The Va_Pd^{×} defect in Mg3Y3RhPd2 (space group No. 157) (27-atom cell) was studied in HSE06, where its density of electronic states g(E) within roughly 0.4 eV on either side of the Fermi level equals 0.602 states/eV per atom.

Au3Ag4Co2In3 (space group No. 156) was studied in PBEsol, where its density of electronic states g(E) within roughly 0.4 eV on either side of the Fermi level equals 0.607 states/eV per atom, its spin polarization near E_F equals -49.01 % and its max. atomic spin moment m_s equals 1.553 μ_B.

Within r2SCAN, the Va_Au^{×} defect in ZrAuAl2 (space group No. 123) (32-atom cell) is found to have a density of electronic states g(E) within roughly 0.4 eV on either side of the Fermi level of 0.427 states/eV per atom.

Within r2SCAN, Cr2Se3 (space group No. 163) is found to have a density of electronic states g(E) within roughly 0.4 eV on either side of the Fermi level of 0.153 states/eV per atom and a max. atomic spin moment m_s of 3.153 μ_B. Experimentally, Cr2Se3 (R-3) has an ordered moment of 2.6 μB (for Cr, 6.5 K, quoted from the magnetic structure study of Adachi et al.).

The Mo_Ta defect in 2H-TaS2 (1 in 8) was studied in HSE06+D3(BJ) (remark: doubtful: the cells may differ in a second way, such as a distortion that only some of them made, so their differences needn't come from the stated change), where its density of electronic states g(E) within roughly 0.4 eV on either side of the Fermi level equals 0.436 states/eV per atom.

CdAl2Se4 (space group No. 66) was studied in PBEsol, where its density of electronic states g(E) within roughly 0.4 eV on either side of the Fermi level equals 0.097 states/eV per atom.

A neutral Ca-on-Au antisite in CaAu2In (space group Fm-3m) (32-atom cell) was studied in r2SCAN, where its density of electronic states g(E) within roughly 0.4 eV on either side of the Fermi level equals 0.385 states/eV per atom.

Within PBEsol, Cr3Pd7 (space group No. 12) (spins alternating (010) planes) is found to have a density of electronic states g(E) within roughly 0.4 eV on either side of the Fermi level of 1.119 states/eV per atom, a max. atomic spin moment m_s of 2.838 μ_B and an E − E(FM start) of -123.1 meV per Cr atom.

Within r2SCAN, Ca3Y2ScPt6 (space group No. 5) is found to have a density of electronic states g(E) within roughly 0.4 eV on either side of the Fermi level of 0.448 states/eV per atom, a highest Gamma-point phonon wavenumber of the calculated cell of 222.3 cm-1 and an excess enthalpy over a mechanical mixture of Amm2 CaYPt2 and Amm2 CaScPt2 of 3.623 meV per atom.

Within optPBE-vdW, the Ni_Pt defect in Mg5Rh2Pt (space group No. 55) (1 in 4) is found to have a density of electronic states g(E) within roughly 0.4 eV on either side of the Fermi level of 0.418 states/eV per atom.

Within r2SCAN+SOC, the Si_Ga defect (9-fold site) in LaPt6Ga4 (space group No. 187) (1 in 12) is found to have a density of electronic states g(E) within roughly 0.4 eV on either side of the Fermi level of 0.395 states/eV per atom.

Within vdW-DF2, the Lu_La defect in SrLaAuIn (space group No. 216) (1 in 8) is found to have a density of electronic states g(E) within roughly 0.4 eV on either side of the Fermi level of 0.699 states/eV per atom.

MgCdPt4Ga2 (space group Cmmm) was studied in r2SCAN, where its density of electronic states g(E) within roughly 0.4 eV on either side of the Fermi level equals 0.258 states/eV per atom.

Hf2RuAl3 (space group No. 194) was studied in rSCAN, where its density of electronic states g(E) within roughly 0.4 eV on either side of the Fermi level equals 0.671 states/eV per atom.

Ba7LaBi2Se4 (space group Pm) (close pair) was studied in r2SCAN+SOC, where its density of electronic states g(E) within roughly 0.4 eV on either side of the Fermi level equals 0.675 states/eV per atom.

Pt2S3 (space group No. 166) was studied in optB88-vdW, where its density of electronic states g(E) within roughly 0.4 eV on either side of the Fermi level equals 0.259 states/eV per atom.